DFT results

r2SCAN+U run on NiO2Pd [Pmmm] finished: shear modulus = 46 GPa, Young's modulus = 128 GPa
DFT-r2SCAN run on SrP7 [P21/c] finished: electron Fröhlich coupling constant = 0.433, polaronic binding energy of a conduction electron = 9.0 meV, polaron-renormalized electron effective mass = 0.84 mₑ, effective longitudinal optical phonon frequency = 21 meV
DFT-HSE06 run on Cl9NaNi2Rb3 [P-3m1] finished: calculated bandgap energy = 0.0 eV
PET-OMat-S (machine-learned potential) run on CoMgPb [P4/nmm] finished: atomic volume = 20 Å³ per atom
r2SCAN+U run on Fe3Mg2O8 [C2/m] finished: Fe 3d projected DOS at the Fermi level (states/eV per Fe atom) = 0.19, O 2p projected DOS at the Fermi level (states/eV per O atom) = 0.19
r2SCAN+U run on Ge2MgNiO6 [C2/c] finished: single-crystal elastic constant C46 = -4.4 GPa
r2SCAN+DMFT at 600 K with a fixed double counting, paramagnetic run on H2Sn3Ti7 [Cmmm], double counting: fixed, bands: r2scan, kelvin: 600 finished: gap in the paramagnetic DMFT spectral function = 0.0 eV, DMFT mass enhancement = 1.30, coefficient of the T-linear electronic heat capacity per formula unit in DMFT = 26.1 mJ/(mol K²), DMFT long-time local moment along one axis in the paramagnetic state, maximum over sites = 0.23 Bohr magnetons, largest equal-time local moment along one axis in DMFT = 1.62 Bohr magnetons
DFT-PBEsol run on MgSTe4Zn4 [I-4m2] (remark: without LO-TO splitting) finished: maximum zone-center phonon frequency (no LO-TO splitting) = 308 cm⁻¹
r2SCAN+rVV10 run on FeNi3(111) on a NiTiO3(0001) substrate finished: shortest distance across the interface = 2.08 Å, dipole-induced potential shift at the interface = 1.56 eV
DFT-r2SCAN run on O4RhTa [I4_1md] finished: shear modulus = 93.9 GPa, Young's modulus = 250 GPa, Poisson's ratio = 0.33, ρ = 8.58 g/cm^3, bulk modulus B = 249 GPa, universal anisotropic index = 2.5
DFT-r2SCAN run on HfInO6Ta [P-31c], 300 K finished: lattice thermal conductivity κ_L of an individual 100 nm crystallite along the a axis = 5.0 W/(m·K), grain-interior phonon thermal conductivity parallel to b at 100 nm grain size = 5.0 W/(m·K), phonon thermal conductivity in the c direction inside one 100 nm grain = 3.9 W/(m·K)
r2SCAN+rVV10 with HSE06 band edges run on AgInMg2Se4 [I-42m], zinc atom occupying an indium lattice site, growth conditions most conducive to defect formation finished: defect formation energy at mid-gap = 0.56 eV
DFT-r2SCAN run on Ga2LuNi [Cmcm] finished: shear modulus = 65.2 GPa, Young's modulus = 164 GPa, Poisson's ratio = 0.26, ρ = 9.55 g/cm^3, bulk modulus B = 110 GPa, universal anisotropic index = 0.63
DFT-r2SCAN run on Gd3O7Ta [P-1] finished: single-crystal elastic constant C45 = 7.0 GPa, single-crystal elastic constant C46 = -1.9 GPa, single-crystal elastic constant C56 = 5.2 GPa
r2SCAN+rVV10 run on Ag2K2PuSe4 [C2/m] finished: m*_DOS (electrons) = 8.5 mₑ, N_c at 300 K = 6.2e+20 cm^-3, energy offset of the next same-spin conduction band = 0.08 eV, hole effective mass m_p* = 1.2 mₑ, hole density-of-states effective mass = 2.6 mₑ, valence band effective density of states N_v at 300 K = 1e+20 cm^-3
DFT-r2SCAN run on La2MgSn [P4/mmm] finished: shear modulus = 24.2 GPa, Young's modulus = 61.8 GPa, Poisson's ratio = 0.27, ρ = 5.73 g/cm^3, bulk modulus B = 44.8 GPa, universal anisotropic index = 2.5
MACE-MPA-0 (machine-learned potential) run on AuLaO3 [Ama2] finished: ΔH_f = -2.0 eV per atom
Boltzmann equation in r2SCAN run on LiAlO2 [Pna21] finished: coherence fraction κ_C/(κ_P + κ_C) at 300 K from r2SCAN BTE calculations = 1.58 %, anisotropy factor κ_lat(max)/κ_lat(min) at T = 300 K from the BTE with the r2SCAN meta-GGA = 1.10, r2SCAN BTE phonon thermal conductivity κ_ph in the direction of poorest heat conduction at 300 K = 24.91 W/(m·K), mean relative phonon linewidth at 300 K (BTE, r2SCAN) = 0.72 %, isotropic average of the lattice thermal conductivity tensor at 300 K (Boltzmann transport, r2SCAN meta-GGA) = 26.01 W/(m·K), mean phonon thermal conductivity κ_ph at 300 K and 20 nm grain size calculated with the r2SCAN functional = 8.5 W/(m·K); vs measured: LiAlO2 (P41212): thermal conductivity = 13.5 W/(m K) (300 K, experimental value quoted from Ortiz et al.)
DFT-HSE06 run on Ga2Si2S5O [Cm] finished: ρ = 3.400 g/cm^3, average nearest-neighbor distance = 2.042 Å, a = 5.755 Å, length of lattice vector b = 10.19 Å, lattice constant c = 6.219 Å, conventional unit-cell parameter β = 94.98 deg
DFT-r2SCAN run on W2Fe3Ir4 [C2/m] finished: average Bader charge of W = 0.98 e, average Bader charge of Fe = 0.48 e, average Bader charge of Ir = -0.85 e
DFT-r2SCAN run on O6PdSrTe [P312] finished: NLO coefficient d_powder = 7.74 pm/V, max. d_SHG (all polarizations parallel) = 11.2 pm/V, Miller coefficient = 0.187 pm/V
DFT-r2SCAN run on C3SiV4 [P6_3/mmc] finished: shear modulus = 154 GPa, Young's modulus = 384 GPa
r2SCAN+rVV10 with HSE06 band edges run on AgCd2InS4 [I-42m], indium-on-cadmium antisite defect finished: (+1/0) level relative to the valence band maximum = 1.74 eV, donor ionization energy (+1/0) = 0.02 eV
DD-RSH-CAM run on alpha-quartz silica, sodium interstitial (remark: further charges may be stable) finished: free-to-bound emission linewidth at 300 K (hole capture in charge state 0) = 1.24 eV